Calculated properties

- IrHCl₆ (C2/m): hybrid DFT (HSE06) max. abs. magnetic moment per Ir atom (within atomic spheres) 0.92 Bohr magnetons, max. abs. magnetic moment per Cl atom (within atomic spheres) 0.13 Bohr magnetons
- 2H delafossite CuCrO₂: hybrid DFT (HSE06) max. abs. magnetic moment per Cr atom (within atomic spheres) 2.47 Bohr magnetons; vs experiment: CuCrO2 (R-3m): ordered moment 2.8 μB (single crystal, for Cr, 5 K, neutron diffraction)
- RbLiNbF₆ (P3̄1c): hybrid DFT (HSE06) max. abs. magnetic moment per Nb atom (within atomic spheres) 0.50 Bohr magnetons
- Co₃CrO₈ (Cc): hybrid DFT (HSE06) max. abs. magnetic moment per Cr atom (within atomic spheres) 1.71 Bohr magnetons, max. abs. magnetic moment per Co atom (within atomic spheres) 1.04 Bohr magnetons, max. abs. magnetic moment per O atom (within atomic spheres) 0.11 Bohr magnetons
- VP₂O₆ (C2/c): hybrid DFT (HSE06) max. abs. magnetic moment per V atom (within atomic spheres) 2.25 Bohr magnetons
- RaSrCo2O6 (Amm2): hybrid DFT (HSE06) max. abs. magnetic moment per Co atom (within atomic spheres) 0.98 Bohr magnetons
- Ag₃InF₇ (Cm): hybrid DFT (HSE06) max. abs. magnetic moment per Ag atom (within atomic spheres) 0.33 Bohr magnetons, max. abs. magnetic moment per F atom (within atomic spheres) 0.14 Bohr magnetons
- Ba2CeFe2O6 (R-3m): hybrid DFT (HSE06) max. abs. magnetic moment per Fe atom (within atomic spheres) 3.25 Bohr magnetons
- BaCrF₅ (C2/c): hybrid DFT (HSE06) max. abs. magnetic moment per Cr atom (within atomic spheres) 2.40 Bohr magnetons
- La₂ZnVO₆ (P2₁/c): hybrid DFT (HSE06) max. abs. magnetic moment per V atom (within atomic spheres) 0.77 Bohr magnetons
- RbCoO₂ (I4̄2d): hybrid DFT (HSE06) max. abs. magnetic moment per Co atom (within atomic spheres) 2.84 Bohr magnetons
- AgZrCl₆ (C2/m): hybrid DFT (HSE06) max. abs. magnetic moment per Ag atom (within atomic spheres) 0.41 Bohr magnetons, max. abs. magnetic moment per Cl atom (within atomic spheres) 0.13 Bohr magnetons
- Na₂TiV₂O₆ (C2/m): hybrid DFT (HSE06) max. abs. magnetic moment per V atom (within atomic spheres) 1.51 Bohr magnetons
- Rb₂NiIO₆ (C2/m): hybrid DFT (HSE06) max. abs. magnetic moment per Ni atom (within atomic spheres) 0.87 Bohr magnetons, max. abs. magnetic moment per O atom (within atomic spheres) 0.10 Bohr magnetons
- KMnF₆ (P1̄): hybrid DFT (HSE06) max. abs. magnetic moment per Mn atom (within atomic spheres) 1.80 Bohr magnetons
- KV(CO₃)₂ (P1̄): hybrid DFT (HSE06) max. abs. magnetic moment per V atom (within atomic spheres) 1.55 Bohr magnetons
- Cs2CaMnF6 (Fm-3m): hybrid DFT (HSE06) max. abs. magnetic moment per Mn atom (within atomic spheres) 4.31 Bohr magnetons
- CoRhAsO6 (P-31c): hybrid DFT (HSE06) max. abs. magnetic moment per Co atom (within atomic spheres) 2.77 Bohr magnetons, max. abs. magnetic moment per Rh atom (within atomic spheres) 0.63 Bohr magnetons, max. abs. magnetic moment per O atom (within atomic spheres) 0.21 Bohr magnetons
- AgAs₂O₆ (C2/c): hybrid DFT (HSE06) max. abs. magnetic moment per Ag atom (within atomic spheres) 0.55 Bohr magnetons
- CaLaCrMoO₆ (Pc): hybrid DFT (HSE06) max. abs. magnetic moment per Cr atom (within atomic spheres) 2.37 Bohr magnetons, max. abs. magnetic moment per Mo atom (within atomic spheres) 1.02 Bohr magnetons
- Na₃Tl₃CoF₈ (R3̄m): hybrid DFT (HSE06) max. abs. magnetic moment per Co atom (within atomic spheres) 2.66 Bohr magnetons
- TiV(PO₄)₂ (P1): hybrid DFT (HSE06) max. abs. magnetic moment per V atom (within atomic spheres) 2.33 Bohr magnetons, max. abs. magnetic moment per Ti atom (within atomic spheres) 0.68 Bohr magnetons
- Bi₂ZnVO₆ (P4mm): hybrid DFT (HSE06) max. abs. magnetic moment per V atom (within atomic spheres) 0.71 Bohr magnetons
- MnSnGeCl₆ (P3̄1c): hybrid DFT (HSE06) max. abs. magnetic moment per Mn atom (within atomic spheres) 4.49 Bohr magnetons
- Ho₂NiB₄O₁₀ (P2₁/c): hybrid DFT (HSE06) (remark: 4f moments left out) max. abs. magnetic moment per Ni atom (within atomic spheres) 1.69 Bohr magnetons
- Ba₂NpMoO₆ (C2/m): hybrid DFT (HSE06) max. abs. magnetic moment per Np atom (within atomic spheres) 1.80 Bohr magnetons, max. abs. magnetic moment per Mo atom (within atomic spheres) 1.62 Bohr magnetons
- RbKNbF₆ (P3̄1c): hybrid DFT (HSE06) max. abs. magnetic moment per Nb atom (within atomic spheres) 0.49 Bohr magnetons
- NaPbMnO4 (Imma): hybrid DFT (HSE06) max. abs. magnetic moment per Mn atom (within atomic spheres) 3.41 Bohr magnetons
- CsFe₂PdBr₈ (P1): hybrid DFT (HSE06) max. abs. magnetic moment per Fe atom (within atomic spheres) 3.88 Bohr magnetons, max. abs. magnetic moment per Pd atom (within atomic spheres) 1.09 Bohr magnetons, max. abs. magnetic moment per Br atom (within atomic spheres) 0.14 Bohr magnetons
- Cu₆ScO₈I (Fm3̄m): hybrid DFT (HSE06) max. abs. magnetic moment per Cu atom (within atomic spheres) 0.58 Bohr magnetons
- Sr₂MnTiO₅ (Ima2): hybrid DFT (HSE06) max. abs. magnetic moment per Mn atom (within atomic spheres) 3.95 Bohr magnetons
- CsK2TiF6 (P21/c): hybrid DFT (HSE06) max. abs. magnetic moment per Ti atom (within atomic spheres) 0.72 Bohr magnetons